Calculated properties

crystal, symmetry, theory, remark, formation enthalpy [eV/atom], expt.
Zr3PtAl3Si2, P-62m, DFT (r2SCAN), -, -0.86, -
Mn2Ti3V(PO4)6, P1, r2SCAN+U, -, -2.71, -
Li4BiRhO6, No. 5, DFT (r2SCAN), -, -1.64, -
Bi2Te3-type diindium tritelluride, No. 166, r2SCAN+rVV10, -, -0.37, In2Te3 (F-43m): formation enthalpy = -47 kcal/mol (298 K)
RuAu3, Pm-3m, BEEF-vdW, -, 0.44, -
LaMg12, No. 139, DFT (r2SCAN), -, -0.07, -
Pt5Cu2Ni, R-3m, MACE-MPA-0 (machine-learned potential), -, -0.01, -
NaCu(SO4)2, C2/m, DFT (r2SCAN), -, -1.39, -
NdMn3V4O12, No. 204, r2SCAN+U, -, -2.56, -
SrCaMg, No. 62, DFT (r2SCAN), -, -0.02, -
Pb6Te3SeS2, No. 47, r2SCAN+rVV10, -, -0.57, -
Ba2NiF6, No. 64, r2SCAN+U, -, -3.48, -
Zr5SSe8Te, No. 156, rev-vdW-DF2, -, -1.35, -
Hf2RuIr, No. 123, DFT (r2SCAN), -, -0.90, -
tin monocarbide, No. 156, DFT (PBEsol), -, 1.19, -
Cr4PtGaS8, No. 216, DFT (PBEsol), -, -0.65, -
K3Cr2P3S12, No. 14, DFT (LDA), it relaxed far from the starting structure, -0.70, -
Be3Fe4Si3O12Se, No. 3, r2SCAN+U, -, -2.46, -
Ti2Cu3, No. 139, DFT (PBEsol), -, -0.08, formation enthalpy = -46.8 kJ/mol (calorimetry)
Ti2ZrSe4Te2, No. 164, PET-MAD-S 1.6 (machine-learned potential), doubtful: it includes the strain energy of another functional's geometry, -1.24, -
lead titanium oxide, No. 160, hybrid DFT (HSE06), -, -2.35, "PbTiO3 (macedonite, P4mm): formation enthalpy = -1198.7 kJ/mol (298.15 K)"
CuAgSn, No. 166, GAM, -, 0.20, -
LaY2PuS4, P2/m, DFT (r2SCAN), -, -2.30, -
NaGeSbTe3, No. 156, r2SCAN+rVV10, -, -0.36, -